DFT results

Crystal & Symmetry & System & measured & Method & Cell volume per atom [Å³ per atom] \\
\hline
In1 Li1 Se6 Si2 & Fdd2 & - & - & r2SCAN+rVV10 & 26 \\
cubic TaC & - & at 16 GPa & TaC (Fm-3m) at ambient pressure: volume = 11.04 Å³/atom (diffraction) & LDA & 10 \\
Sr2HfSiO6 & Fm-3m & - & - & PBEsol & 12 \\
zinc-blende BP & F-43m & - & volume = 11.77 Å³/atom (diffraction) & r2SCAN+D4 & 12 \\
Au1 In2 Na1 & Cmcm & - & - & r2SCAN & 23 \\
Li2 O11 Si5 & C2 & - & - & r2SCAN+rVV10 & 13 \\
Fe1 P1 V1 & F4̄3m & - & - & PET-OMat-S (machine-learned potential) & 13 \\
Ge1 P2 S1 & Pmn2₁ & - & - & r2SCAN+rVV10 & 21 \\